DFT results

[DFT-HSE06] Co2TeO3Cl2 (space group P21/m, #11): sizes of the largest moments within atomic spheres (Co) = 2.60 μB
[DFT-HSE06] HgCuNa2F6 (space group P21/c, #14): sizes of the largest moments within atomic spheres (Cu) = 0.81 μB
[DFT-HSE06] OsOF3 (space group Cmcm, #63): sizes of the largest moments within atomic spheres (Os) = 1.03 μB, sizes of the largest moments within atomic spheres (F) = 0.11 μB
[DFT-HSE06] CrI2Br (space group C2/m): sizes of the largest moments within atomic spheres (Cr) = 3.04 μB
[DFT-HSE06] NiEuF5 (space group C2/c, #15): sizes of the largest moments within atomic spheres (Eu) = 5.83 μB, sizes of the largest moments within atomic spheres (Ni) = 1.75 μB
[DFT-HSE06] MnRb2P4O12 (space group P21/c, #14): sizes of the largest moments within atomic spheres (Mn) = 4.31 μB
[DFT-HSE06] RaNiCm2O5 (space group Immm, #71): sizes of the largest moments within atomic spheres (Cm) = 6.41 μB, sizes of the largest moments within atomic spheres (Ni) = 1.65 μB
[DFT-HSE06] Ta4AlTe8 (space group F-43m, #216): sizes of the largest moments within atomic spheres (Ta) = 0.14 μB
[DFT-HSE06] GeV2O6 (space group P-1): sizes of the largest moments within atomic spheres (V) = 0.79 μB
[DFT-HSE06] Rb4K2Fe2O5 (space group C2/m): sizes of the largest moments within atomic spheres (Fe) = 3.26 μB, sizes of the largest moments within atomic spheres (O) = 0.14 μB
[DFT-HSE06] TiBaLiF6 (space group C2/c, #15): sizes of the largest moments within atomic spheres (Ti) = 0.73 μB
[DFT-HSE06] CdKFr2F6 (space group Fm-3m, #225): sizes of the largest moments within atomic spheres (F) = 0.26 μB, sizes of the largest moments within atomic spheres (Cd) = 0.22 μB
[DFT-HSE06] Ba2PtRhO6 (space group C2/m): sizes of the largest moments within atomic spheres (Rh) = 0.87 μB, sizes of the largest moments within atomic spheres (O) = 0.13 μB
[DFT-HSE06] SrH2BrF8 (space group P-1): sizes of the largest moments within atomic spheres (Br) = 0.27 μB
[DFT-HSE06] Li2Fe(SO4)2 (space group P21/c): sizes of the largest moments within atomic spheres (Fe) = 3.52 μB [experiment: ordered moment = 3.23 μB (for Fe, 1.85 K, neutron powder diffraction)]
[DFT-HSE06] Ta2WSe2S4 (space group P3m1): sizes of the largest moments within atomic spheres (Ta) = 0.37 μB
[DFT-HSE06] CrLi5Br4Cl4 (space group Cmmm, #65): sizes of the largest moments within atomic spheres (Cr) = 2.84 μB
[DFT-HSE06] HfCoLi4O6 (space group C2, #5): sizes of the largest moments within atomic spheres (Co) = 1.07 μB
[DFT-HSE06] CoNiY2O6 (space group R-3, #148): sizes of the largest moments within atomic spheres (Ni) = 1.61 μB, sizes of the largest moments within atomic spheres (Co) = 1.25 μB
[DFT-HSE06] Cr2Mn3O8 (space group C2/m, #12): sizes of the largest moments within atomic spheres (Mn) = 3.27 μB, sizes of the largest moments within atomic spheres (Cr) = 2.34 μB
[DFT-HSE06] FeBi2YO6 (space group R3, #146): sizes of the largest moments within atomic spheres (Fe) = 4.03 μB, sizes of the largest moments within atomic spheres (O) = 0.12 μB
[DFT-HSE06] VAcRbS4 (space group P21/m, #11): sizes of the largest moments within atomic spheres (V) = 0.88 μB
[DFT-HSE06] double perovskite ReFeMn2O6: sizes of the largest moments within atomic spheres (Mn) = 4.16 μB, sizes of the largest moments within atomic spheres (Fe) = 3.46 μB, sizes of the largest moments within atomic spheres (Re) = 0.48 μB [experiment: ordered moment = 3.84 μB (for Mn, 1.5 K, neutron powder diffraction), ordered moment = 4.86 μB (for Fe, 1.5 K, neutron powder diffraction)]
[DFT-HSE06] AgZn2WO6 (space group P1): sizes of the largest moments within atomic spheres (Ag) = 0.49 μB, sizes of the largest moments within atomic spheres (O) = 0.15 μB
[DFT-HSE06] SrV3O9 (space group C2221): sizes of the largest moments within atomic spheres (O) = 0.40 μB
[DFT-HSE06] ScAu2O4 (space group C2/c, #15): sizes of the largest moments within atomic spheres (Au) = 0.48 μB, sizes of the largest moments within atomic spheres (O) = 0.13 μB
[DFT-HSE06] Ti6Ba2O13 (space group C2/m, #12): sizes of the largest moments within atomic spheres (Ti) = 0.50 μB
[DFT-HSE06] Sr6Co3ScO12 (space group P1): sizes of the largest moments within atomic spheres (Co) = 3.03 μB, sizes of the largest moments within atomic spheres (O) = 0.15 μB
[DFT-HSE06] NiAuS2 (space group R-3m): sizes of the largest moments within atomic spheres (Ni) = 1.13 μB
[DFT-HSE06] NiCuCaF6 (space group P42nm, #102): sizes of the largest moments within atomic spheres (Ni) = 1.75 μB, sizes of the largest moments within atomic spheres (Cu) = 0.84 μB
[DFT-HSE06] CsMnSeBr6 (space group P1): sizes of the largest moments within atomic spheres (Mn) = 4.37 μB, sizes of the largest moments within atomic spheres (Se) = 0.35 μB, sizes of the largest moments within atomic spheres (Br) = 0.12 μB
[DFT-HSE06] W2VCrO8 (space group Cmmm, #65): sizes of the largest moments within atomic spheres (Cr) = 2.50 μB, sizes of the largest moments within atomic spheres (V) = 1.56 μB, sizes of the largest moments within atomic spheres (W) = 0.47 μB